Computed values

LaCuTeSe (P21/c), (11-1) surface, ending in Te over Cu by r2SCAN+rVV10 -> direction-averaged surface stress (tensile positive) 0.3 N/m
rhombohedral CdIn4P4Se (R3m), vacant In site (Va_In), 3a position (0, 0, 0.59), optimal growth conditions for forming this defect by r2SCAN+rVV10 with HSE06 band edges -> defect formation energy at the valence band maximum (q = -2) 4.25 eV, defect formation energy at the valence band maximum (q = -3) 5.22 eV
Ni8Si2P (Immm) by DFT (r2SCAN) -> real dielectric function ε_1(633 nm) -6.3, optical dielectric constant (imaginary part, 633 nm) 19
Bi2Zn3S6 (I-43m) by DD-RSH-CAM with spin-orbit coupling -> theoretical band gap 3.46 eV
tetragonal Cu4Si2Sr (I4/mcm) by DFT (r2SCAN) -> reflectivity (450 nm) 43 %, reflectivity (550 nm) 39 %, reflectivity (633 nm) 41 %, reflectivity (650 nm) 41 %
monoclinic Mg3SeTe2 (Cc), substitutional Eu on the Mg site (Eu_Mg), at (0, 0.07, 0), Wyckoff 4a by r2SCAN+rVV10 with HSE06 band edges -> unpaired electron number in the q = +1 state 6, unpaired electron number in the q = 0 state 7
monoclinic Ca2IrMnO6 (C2/m) by r2SCAN+U -> plasma frequency ω_p 0.48 eV, Fermi velocity v_F (rms) 1.03 ×10⁵ m/s, ρ_0λ product 249 ×10⁻¹⁶ Ω m², lowest free-carrier plasma energy 0.38 eV, maximum Drude plasma frequency 0.58 eV, ρλ product along the best axis 170 ×10⁻¹⁶ Ω m²
cubic NdO6PuRb2 (Fm-3m) by DFT (r2SCAN) (remark: 4f levels left out) -> E_above_hull 0.0 meV/atom, mass per unit volume 6.52 g/cm³, total mag. moment w/o 4f contribution 0.00 μB per formula unit
SrLaMnTaO6 (Pc) by hybrid DFT (HSE06) -> theoretical band gap 3.99 eV
monoclinic O8P2PuSr (C2/m) by DFT (r2SCAN) -> volume magnetization μ_0M 0.27 T
87R-CSi (R3m) by DFT (PBEsol) -> theoretical band gap 1.88 eV [measured: CSi (21R): band gap 2.85 eV (4 K, indirect, exciton energy gap (exciton binding energy not added))]
a-(Li2O)0.2(GeO2)0.8 by r2SCAN+rVV10 (remark: a learned potential made the glass) -> dens. 3.97 g/cm³
monoclinic Pd8Sn3 (C2/m) by DFT (r2SCAN) (remark: doubtful: the average over energy may be far from the value at the Fermi level itself, and can even change the other way) -> electronic DOS in a window of about ±0.4 eV centered on the Fermi energy 0.394 states/eV per atom
MgInGa (P-62m) by DFT (r2SCAN) -> mean Bader charge on magnesium atoms 1.50 e, mean Bader charge on indium atoms -0.15 e, mean Bader charge on gallium atoms -1.35 e
Mg6NiO8 (Fm-3m) by r2SCAN+U -> E_above_hull 0.0 meV/atom, mass per unit volume 3.82 g/cm³
monoclinic Ag2CdGeSe4 (Pc) by r2SCAN+rVV10 -> formation energy -0.35 eV per atom
Li2HfZrRh2Ge2 (P-4m2) by hybrid DFT (HSE06) -> theoretical band gap 1.99 eV
Fm-3m PbS(100) on P63/mmc SrAgP(10-10) by r2SCAN+rVV10 -> ideal work of separation 0.65 J/m², minimum distance across the interface d_min 2.50 Å
tetragonal InNTiZr2 (P4/mmm) by DFT (r2SCAN) -> N_4d(E_F) of Zr in states/(eV·Zr atom) 0.65, N_3d(E_F) of Ti in states/(eV·Ti atom) 0.27, N_5s(E_F) of In in states/(eV·In atom) 0.005, N_5p(E_F) of In in states/(eV·In atom) 0.046, N_2p(E_F) of N in states/(eV·N atom) 0.041
Sr2ZnPBi (Cmc21), at 8 GPa by DFT (r2SCAN) -> lattice constant a 4.294 Å, lattice parameter b 15.50 Å, c-axis lattice parameter 7.572 Å, mass per unit volume 6.334 g/cm³, average nearest-neighbor distance ⟨d_NN⟩ 2.691 Å, shortest Bi–neighbor distance in the first coordination shell 2.903 Å
orthorhombic HfNb2Si (Cmcm) by DFT (r2SCAN) -> ratio of absorption cross-section to particle volume for a small sphere suspended in water at wavelengths of 400 to 700 nm 13 μm²/μm³, ratio of absorption cross-section to particle volume for a small sphere suspended in water at wavelengths of 700 to 1350 nm 4.4 μm²/μm³
trigonal Cl7Cr3S (P3m1) by r2SCAN+U+rVV10 shifted to the HSE06 gap -> n(0) 2.11, ε_inf 4.43, 589 nm refractive index 2.20, long-wavelength birefringence 0.120, Δn(589 nm) 0.147, Abbe number 14
amorphous Cu58Si28P14 by DFT (r2SCAN) (remark: a learned potential made the glass) -> vibrational specific heat (harmonic, T = 100 K) 0.285 kJ/(kg K), vibrational specific heat (harmonic, T = 150 K) 0.370 kJ/(kg K), vibrational specific heat (harmonic, T = 200 K) 0.418 kJ/(kg K), vibrational specific heat (harmonic, T = 250 K) 0.446 kJ/(kg K), vibrational specific heat (harmonic, T = 300 K) 0.463 kJ/(kg K), vibrational specific heat (harmonic, T = 400 K) 0.482 kJ/(kg K)
Co6AlGe (P4/mmm) by DFT (r2SCAN) -> real dielectric function ε_1(633 nm) -4.3, optical dielectric constant (imaginary part, 633 nm) 16
Ba2Y2O5 (C2/m) by DFT (PBEsol) -> lattice constant a 12.24 Å, lattice parameter b 4.251 Å, c-axis lattice parameter 7.039 Å, mass per unit volume 5.797 g/cm³, average nearest-neighbor distance ⟨d_NN⟩ 2.333 Å, angle between the a and c axes of the conventional cell 123.6 °
zinc blende CdSe (F-43m) by DFT (r2SCAN) -> mean κ_lat (T = 300 K) 9.081 W/m·K, isotopically pure lattice thermal conductivity κ_pure at room temperature, averaged over x, y and z 9.411 W/m·K [measured: CdSe (P63mc): thermal conductivity 4.53 W/(m K) (295 K)]
Ag2Zn2Ga (C2/c) by DFT (r2SCAN) -> λ at the reflectance dip 600 nm, reflectivity at the bottom of the spectral dip 68 %
RbMgZnBO3Br2 (R3), on the lattice of KMgZnBO3Br2 by DFT (r2SCAN) -> lowest q = 0 optical phonon frequency ν_opt (minus sign if imaginary) 27.11 1/cm
monoclinic Ru2SrTe5 (C2/c) by DFT (r2SCAN) -> magnetization M 0.00 μB per atom
tetragonal CuGaMg4 (I422), biaxially strained by +3% in the (100) plane, cell otherwise fixed by DFT (r2SCAN) -> lowest q = 0 optical phonon frequency ν_opt (minus sign if imaginary) 98.10 1/cm
triclinic Bi3O7Ta (P-1), substitutional Sn on the Bi site (Sn_Bi), Wyckoff site 2i, x = 0.27, y = 0.54, z = 0.87 by hybrid DFT (HSE06) -> (−/+) transition level above the valence band 1.47 eV, (−/+) transition level below the conduction band 2.25 eV
cubic Ir7Si6Y4 (Im-3m), Mössbauer hyperfine parameters of 193Ir by DFT (r2SCAN) -> ⟨δ⟩ relative to Ir metal 0.15 mm/s